At the r2SCAN level, the (001) surface of Sr2CeIrO6 (P21/c) shows an adsorption energy E_ads of H at the r2SCAN level of -0.651 eV, a DFT-r2SCAN CO adsorption energy of -2.83 eV and a ΔE(H*) − ΔE(CO*) computed with r2SCAN of 2.18 eV.
According to r2SCAN, CuPd6Ta (P4/mmm, no. 123) has a Ta 5d electron count per atom (filled states) of 3.6, an occupied Ta 5d band centre relative to E_F of -3.40 eV, a Pd 4d electron count per atom (filled states) of 9.3, an occupied Pd 4d band centre relative to E_F of -2.94 eV, a Cu 3d electron count per atom (filled states) of 9.8 and an occupied Cu 3d band centre relative to E_F of -1.91 eV.
At the vdW-DF-cx level, As2S2Se (R-3m, no. 166) shows a lowest ω_opt(Γ) (< 0 if imaginary) of -37.12 cm-1.
At the r2SCAN level, MoLaN3 (R3c, no. 161) shows a ΔH_f of -1.10 eV atom⁻¹.
According to HSE06, an oxygen vacancy in amorphous Hf12.5Al25O62.5 (mean over sites) (remark: this method failed its lab check; a learned potential made the glass; only 6 of 12 sites gave a value) has an effective correlation energy U for charge state -1 of 0.25 eV.
According to r2SCAN, SrMoO4 (P21/c) has a Fröhlich coupling constant α for electrons of 8.55 and a mean energy of the longitudinal polar phonons of 40 meV.
According to r2SCAN, AlGaNAs (Pmn21, no. 31) (on the lattice of GaAlNP) has an average DOS within approximately ±0.2 eV of the Fermi level of 0.055 states/eV per atom.
According to r2SCAN+U+rVV10, monoclinic CrI3 (at 300 K) has a median velocity of phonons carrying heat along the best-conducting direction of 1.2 km s⁻¹ and a median relaxation time of heat-carrying phonons along the highest-κ direction of 16 ps.
At the r2SCAN level, Au2MgY (Fm-3m, no. 225) shows a ΔH_f of -0.81 eV atom⁻¹.
According to r2SCAN+SOC, hole-type charge carriers in In2TeS5 (P1, no. 1) has a peak τ-scaled power factor σS²/τ at 300 K of 17 ×10¹⁰ W/(m K² s), a peak τ-scaled power factor σS²/τ at 600 K of 23 ×10¹⁰ W/(m K² s) and a peak τ-scaled power factor σS²/τ at 900 K of 25 ×10¹⁰ W/(m K² s).
At the r2SCAN level, GeO2 (Pna21, no. 33) (remark: without LO-TO splitting) shows a highest phonon wavenumber at q = 0 (without LO–TO splitting) of 951 cm-1. When GeO2 (rutile-type, P42/mnm) is measured, the highest zone-centre phonon is 873 cm⁻¹ (300 K, micro-Raman spectroscopy).
According to r2SCAN, Zr13Sc3 (Amm2, no. 38) has an avg. Bader vol. (Sc) of 14.2 Å³ and an avg. Bader vol. (Zr) of 25.6 Å³.
At the r2SCAN+SOC level, Ti3Na2Cl8 (C2/m, no. 12) shows a magnetic anisotropy energy density of 0.015 MJ/m³, a magnetocrystalline anisotropy energy of 0.010 meV per magnetic atom and a magnetization due to electron spin of 0.07 T.
At the r2SCAN+rVV10 level, amorphous 66.7SiO2–19Al2O3–14.3ZrO2 (mol%) (remark: a learned potential made the glass; this method failed its lab check; its conductivities tend to be low) shows an Allen-Feldman thermal conductivity at 300 K of 0.891 W/(m K) and a 300 K thermal diffusivity of 0.467 mm²/s.
According to HSE06+SOC, electrons as charge carriers in Bi4TeS5 (C2/m, no. 12) has a thermopower S with 1e+18 carriers/cm³ at 600 K of -254 uV/K, a thermopower S with 1e+19 carriers/cm³ at 600 K of -281 uV/K and a thermopower S with 1e+20 carriers/cm³ at 600 K of -116 uV/K.
According to r2SCAN, In3Ir2Ti3 (P-62m, no. 189) has an average volume per atom of 17.7 Å3/atom.
At the r2SCAN level, AlCr4B6 MAB phase shows a mean Bader effective charge Q_B of Cr of 0.77 e, a mean Bader effective charge Q_B of Al of 1.63 e and a mean Bader effective charge Q_B of B of -0.78 e.
At the HSE06 level, an arsenic vacancy in Ca8SrAs6 (R-3, no. 148) (remark: further charges may be stable) shows an E(2+/+) - E_VBM of 0.63 eV and an E_CBM - E(2+/+) of 1.41 eV.
According to r2SCAN, ZrMnFeP2 (I-4m2) has an ε_2^inter(3 eV) of 14 and an ε_2^inter(5 eV) of 12.
At the r2SCAN level, TlNiS (C2/m, no. 12) (remark: doubtful: the average over energy may be far from the value at the Fermi level itself, and can even change the other way) shows an average DOS within approximately ±0.2 eV of the Fermi level of 0.358 states/eV per atom.
According to MACE-MPA-0 (machine-learned potential), Pt4SiGe3 (Pm, no. 6) (-2% biaxial strain in the (100) plane) has a strain energy of 7.145 meV atom⁻¹ and a mean in-plane stress σ_∥ (positive = tensile) of -3.513 GPa.
According to r2SCAN, Hg2Ca3 (P4/mbm, no. 127) has a bulk modulus B of 34 GPa.
At the r2SCAN+U level, Cr2HgO4 (Fd-3m, no. 227) shows an average volume per atom of 11.8 Å3/atom. Measurements on it find a volume of 11.53 Å³/atom (293 K, diffraction).
At the r2SCAN level, BiPd8Te2 (Cm, no. 8) shows a Pd-4d N(E_F) per eV per Pd atom of 0.34, a Bi-6s N(E_F) per eV per Bi atom of 0.11, a Bi-6p N(E_F) per eV per Bi atom of 0.46, a Te-5s N(E_F) per eV per Te atom of 0.13 and a Te-5p N(E_F) per eV per Te atom of 0.50.